Formula & Symmetry & Case & lab value & Method & Remark & ω_max(Γ) [1/cm] \\
\hline
KCoAu3(CN)6 & P312 & - & - & r2SCAN & without LO-TO splitting & 2224 \\
LiO2Cl & Cmcm & - & - & PBEsol & without LO-TO splitting & 837 \\
orthorhombic V5Ge & Cmmm & at 10 GPa & - & PBEsol & without LO-TO splitting & 356 \\
monoclinic BiScS2 & P2/c & - & - & r²SCAN+rVV10 & has imaginary modes; without LO-TO splitting & 347 \\
trigonal Ta2TiSi3C6 & P3m1 & - & - & PBEsol & without LO-TO splitting & 770 \\
tetragonal Pb2CdSnTe4 & P4mm & - & - & LDA & without LO-TO splitting & 118 \\
tetragonal TiMoCN & P4/mmm & - & - & optB88-vdW & without LO-TO splitting & 578 \\
cubic LiCu3TiSe4 & P-43m & - & - & rev-vdW-DF2 & without LO-TO splitting & 331 \\
orthorhombic HfV2TaC4 & Pmm2 & - & - & PBEsol & without LO-TO splitting & 717 \\
MgCu2GeSe4 & I-42m & - & - & r2SCAN & without LO-TO splitting & 290 \\
rock-salt CaO & Fm-3m & -1% biaxial strain in the (110) plane & unstrained CaO (Fm-3m): highest zone-centre phonon 311 cm⁻¹ & PET-OMat-S+D3(BJ) (machine-learned potential) & without LO-TO splitting & 299 \\
triclinic MgCr2Sb2(PO4)4 & P-1 & - & - & r²SCAN+U & without LO-TO splitting & 1249 \\
γ-K2CO3 & - & - & - & r2SCAN & without LO-TO splitting & 1493 \\
trigonal Mg2Pb2SSe3 & P3m1 & - & - & r2SCAN & without LO-TO splitting & 322 \\
triclinic RbCdSbBr3Cl3 & P1 & ε_[100] = -0.8%, uniaxial & - & r2SCAN & without LO-TO splitting & 229 \\
CaMg5Se6 & C2/m & -0.5% biaxial strain in the (100) plane & - & r2SCAN & without LO-TO splitting & 320 \\